According to r2SCAN, SrAgIn2 (space group Cmcm) has a heat of formation of -0.44 eV atom⁻¹.
According to r2SCAN+rVV10, SrMnBi2 (space group I4/mmm) has an imaginary dielectric function ε_2 (interband only) at 0.5 eV of 10, an imaginary dielectric function ε_2 (interband only) at 0.75 eV of 8.3, an imaginary dielectric function ε_2 (interband only) at 1 eV of 5.1, an imaginary dielectric function ε_2 (interband only) at 1.25 eV of 5.2, an imaginary dielectric function ε_2 (interband only) at 1.5 eV of 5.9 and an imaginary dielectric function ε_2 (interband only) at 2 eV of 8.0.
According to r2SCAN, Ba3Rh2HfO9 (space group P-3m1) has a Rh-site V_zz of 1.07 ×10²¹ V/m², an electric field gradient asymmetry η at the rhodium nucleus of 0.00, a Hf-site V_zz of 0.20 ×10²¹ V/m², an electric field gradient asymmetry η at the hafnium nucleus of 0.00, a size of the Hf NMR quadrupolar coupling C_Q of 16.7 MHz and a maximum hafnium nuclear quadrupole resonance (NQR) frequency of 3.57 MHz.
According to r2SCAN, La2Zn5Ge3 (space group Ibam) has an imaginary dielectric function ε_2 (interband only) at 0.5 eV of 63, an imaginary dielectric function ε_2 (interband only) at 0.75 eV of 48, an imaginary dielectric function ε_2 (interband only) at 1 eV of 40, an imaginary dielectric function ε_2 (interband only) at 1.25 eV of 30, an imaginary dielectric function ε_2 (interband only) at 1.5 eV of 27 and an imaginary dielectric function ε_2 (interband only) at 2 eV of 24.
According to r2SCAN, a neutral N-site vacancy (V_N) in Ti3NiAl2N (space group Fd-3m) (nitrogen chemical potential at its upper limit) has a formation enthalpy of 4.75 eV.
According to r2SCAN, Ce3Ru4Al12 (space group P6_3/mmc) has a real permittivity ε′ at 633 nm of 4.6 and an ε_2 at 633 nm of 20.
According to r2SCAN, NiPtZn2 (space group Fm-3m) has a C_abs/V of a small sphere in water (400–700 nm) of 19 μm²/μm³ and a C_abs/V of a small sphere in water (700–1350 nm) of 6.2 μm²/μm³.
Measurements on TiNi (P21/m) find a volume of 13.64 Å³/atom (diffraction). At the r2SCAN level, base-centered orthorhombic (BCO) nitinol shows an atomic volume of 13.5 Å³/atom.
At the r2SCAN level, Rb4RuO4 (space group I4/m) shows an electron effective mass for density of states calculations of 18 mₑ, an effective conduction band density of states (300 K) of 1.9e+21 cm^-3, a separation between the lowest conduction band and the next one of the same spin of 0.68 eV, a density of states effective mass of holes of 34 mₑ, a valence-band effective DOS at 300 K of 5e+21 cm^-3 and a spacing between the uppermost valence band and the next one of like spin of 0.00 eV.
According to r2SCAN, Cs2KZn2F7 (space group I4/mmm) has a F 2p electron count per atom (filled states) of 5.8 and a F 2p-band center vs. VBM (occupied states) of -2.23 eV.
At the r2SCAN+U level, TlCo3O6 (space group C2/m) shows an effective hole mass along a direction tilted 6° from the normal to the a–b plane of 2.3 mₑ, a hole effective mass at 6° from the a axis of 3.4 mₑ and a hole effective mass along the b axis of 4.2 mₑ.
At the r2SCAN level, ScFe4B4 (space group P4_2/n) shows a crystallographic density D_x of 5.72 g cm⁻³.
According to r2SCAN with HSE06 band edges, K on the Ba site (K_Ba) in double perovskite Ba2ZnMoO6 (in the growth environment that most promotes this defect) has a defect formation energy at mid-gap of 0.93 eV.
At the GAM level, Hf3Ti2C2N3 (space group R-3m) shows a density of states within about 0.4 eV of the Fermi energy of 0.307 states/eV per atom.
According to r2SCAN, Sc2AuZn (space group P4/mmm) has an imaginary dielectric function ε_2 (interband only) at 3 eV of 9.6 and an imaginary dielectric function ε_2 (interband only) at 5 eV of 8.0.
According to r2SCAN, the (211) surface of chalcopyrite LiGaTe2 (space group I-42d) has a surface formation energy of 0.42 J/m^2.
According to r2SCAN, Sr4CaMg (space group C2/c) has a resistivity–mean free path product along the worst axis of 49.7 ×10⁻¹⁶ Ω m².
According to r2SCAN+rVV10, C6H12O12·2H2O (space group P-1) has a ΔE(VB1–VB2) of 0.48 eV.
According to HSE06, TlYbSe2 (space group P6_3/mmc) has an atomic volume of 28.1 Å³/atom.
At the HSE06 level, substitutional Pt neighboring Li at an interstitial site (Pt_Si–Li_i) in diamond cubic silicon (space group Fd-3m) (remark: shallow levels aren't counted) shows a most positive stable charge state of 1 e and a lowest stable charge state of -1 e.
At the r2SCAN level, rock-salt yttrium nitride (T/K = 300) shows a phononic part of the thermal conductivity of 21 W m⁻¹ K⁻¹, a k_L (no isotope scattering) of 21 W m⁻¹ K⁻¹, a lattice thermal conductivity at a crystallite size of 100 nm of 13 W m⁻¹ K⁻¹, a lattice thermal diffusivity (D_lat) of 9.0 mm²/s, an isochoric heat capacity Cv of 2.35 MJ/(m³ K) and a heat-capacity-weighted phonon–phonon linewidth in per cent of frequency of 1.8.
When GeO2 (P42/mnm) is measured, the volume is 9.20 Å³/atom (diffraction). At the MACE-MPA-0 (machine-learned potential) level, GeO2 (space group I4/m) shows an atomic volume of 11.9 Å³/atom.
According to r2SCAN+rVV10, TaSe2 (tantalum diselenide) (space group C2/m) has a position of the reflectivity dip of 400 nm and a reflectance at the local minimum of the reflection spectrum of 22 %.
At the r2SCAN level, LiAg2VO4 (space group P21/c) shows a crystallographic density D_x of 5.19 g cm⁻³, an energy relative to competing phases of 22 meV per atom and an atomisation energy per atom of 4.59 eV atom⁻¹.
At the rVV10 level, HfMoSn2Se8 (space group C2/m) (remark: not the ground state) shows a net magnetic moment μ of 0.10 μB per atom.
According to r2SCAN, YMoN3 (space group C2/c) has an ε_inf of 7.18, a lattice contribution to the static dielectric constant of 10.3, an index of refraction of 2.68, a Δn of 0.230, a normal-incidence reflectance below the band gap of 0.208 and an electronic polarizability of 12.0 Å³ per formula unit.
At the r2SCAN level, TiNi2Hg3 (space group Fd-3m) (elements: metals) shows a lowest energy change on exchanging the positions of two dissimilar atoms of 1.31 eV.
According to r2SCAN, Rb4PbO4 (space group P-1) (T/K = 300) has a κ_L along a of 0.92 W m⁻¹ K⁻¹, a κ_lat (b axis) of 0.76 W m⁻¹ K⁻¹ and a lattice thermal conductivity along the c axis of 0.78 W m⁻¹ K⁻¹.
According to r2SCAN shifted to the HSE06 gap, Li2PbGeO4 (space group Pmn2_1) has a long-wavelength refractive index of 1.98, an ε_inf of 3.92, an index of refraction at 589 nm of 2.04, a long-wavelength birefringence of 0.016, a double refraction for 589 nm light of 0.018 and a reciprocal dispersive power of 23.
At the r2SCAN shifted to the HSE06 gap+SOC level, Na4Au2BiAs (space group Amm2) shows a calculated onset energy in excess of the band gap E_g of 0.10 eV, a direct optical absorption onset E_onset at 10 μm⁻¹ of 0.96 eV, an α_dir(589 nm) of 39 per μm and a theoretical maximum power conversion efficiency of a 0.5 μm thick solar cell from direct absorption of 14.8 %.
At the r2SCAN+SOC level, AgHgSbSe2 (space group P2_1/m) (remark: The undoped crystal's own electrons and holes change the coefficient by 10 μV/K or more up to 10¹⁸ per cm³ at 300 K, up to 10¹⁹ at 600 K and up to 10²⁰ at 900 K, and the second set's often at heavier doping and lower temperature too. Those values, of which some even have their sign reversed, hang on the gap, and on giving electrons and holes the same relaxation time. r2SCAN usually makes a gap too narrow. HSE06 gives these bands a gap of 0.33 eV) shows an undoped electrical conductivity over relaxation time along the third principal axis at 300 K of 0.011 ×10¹⁸ per Ω m s, an undoped electrical conductivity over relaxation time along the third principal axis at 600 K of 0.34 ×10¹⁸ per Ω m s and an undoped electrical conductivity over relaxation time along the third principal axis at 900 K of 1.3 ×10¹⁸ per Ω m s.
According to HSE06, LaCoGeP (space group P4/nmm) has a density of states within about 0.4 eV of the Fermi energy of 0.298 states/eV per atom.